Calculated properties

We ran EAM (force field) on Pt2Cu3 (C2/m) and found that its volume is 12.4 Å³ per atom.
When rhombohedral Ag32O32PtS8Te7 (R3, #146) is calculated with r2SCANh, the volume is 16.6 Å³ per atom.
When LaY3Se6 (P21/m) is calculated with r2SCAN+rVV10, the volume is 26.9 Å³ per atom.
We ran PBEsol on tetragonal AuRh (P4/mmm, #123) and found that its volume is 15.2 Å³ per atom.
We ran r2SCAN+rVV10 on orthorhombic AsCa3N (Pnma, #62) and found that its volume is 21.1 Å³ per atom. As measured, it has a volume of 21.45 Å³/atom (diffraction).
When Sr2TiO3F2 (P4/nmm) is calculated with HSE06, the volume is 14.1 Å³ per atom.
We ran r2SCAN+rVV10 on monoclinic La5SrTe6 (C2/m, #12) and found that its volume is 34.1 Å³ per atom.
When orthorhombic AsGa (Cmc21, #36) is calculated with optPBE-vdW, the volume is 24.1 Å³ per atom. In experiments on AsGa (F-43m), the volume is 22.59 Å³/atom (diffraction).
We ran HSE06 on α-Al4C4Si (+2% [0001] uniaxial strain) and found that its volume is 11.3 Å³ per atom. As measured, unstrained Al4C4Si (P63mc) has a volume of 11.20 Å³/atom (298 K, diffraction).
When tetragonal Al2CuIr2NiTi2 (P-4m2, #115) is calculated with LAK, the volume is 14.1 Å³ per atom.
When orthorhombic Al5MoNbPt (Pmm2, #25) is calculated with BEEF-vdW, the volume is 15.6 Å³ per atom.
When tetragonal Al4LaY3 (P4/mmm, #123) is calculated with r2SCAN, the volume is 24.5 Å³ per atom.